First-principles data

## Cs2LiInCl6 (space group P-3m1, no. 164), -0.75% axial strain in the [1-100] direction
DFT-HSE06 results
theoretical energy band gap: 5.10 eV

## lanthanum oxynitrate (space group Pcca, no. 54)
DFT-HSE06 results
theoretical energy band gap: 4.61 eV

## ZrNi2Cu (space group P4/mmm, no. 123)
DFT-PBEsol results
theoretical energy band gap: 0.00 eV

## trippkeite copper(II) metaarsenite
DFT-HSE06 results
theoretical energy band gap: 3.55 eV

## SrLa2Se4 (space group Fd-3m, no. 227)
B1WC results
theoretical energy band gap: 3.16 eV

## C17H13F3O5S (space group P-1, no. 2), at 2 GPa
HISS results
theoretical energy band gap: 2.26 eV

## K2NiF4-type strontium orthostannate (space group I4/mmm, no. 139)
DFT-HSE06 results
theoretical energy band gap: 4.57 eV
experimental value: Sr2SnO4 (Cmce): optical gap = 4.6 eV (roughly, at an unstated temperature, by optical absorption)

## titanium orthosilicate (space group Cmmm, no. 65)
EV93 results
theoretical energy band gap: 1.27 eV

## Mn3B (space group I-4, no. 82)
DFT-r2SCAN results
theoretical energy band gap: 0.00 eV

## β-vanadium(V) oxide
rev-vdW-DF2 results
theoretical energy band gap: 1.41 eV
experimental value: V2O5 (Pmmn): band gap = 2.06 eV (powder, diffuse reflectance)

## Lu2SeO5 (space group Aem2), on the lattice of Bi2SeO5
rVV10 results
theoretical energy band gap: 3.43 eV

## LaZn3Ga2 (space group C2/m, no. 12)
DFT-r2SCAN results
theoretical energy band gap: 0.00 eV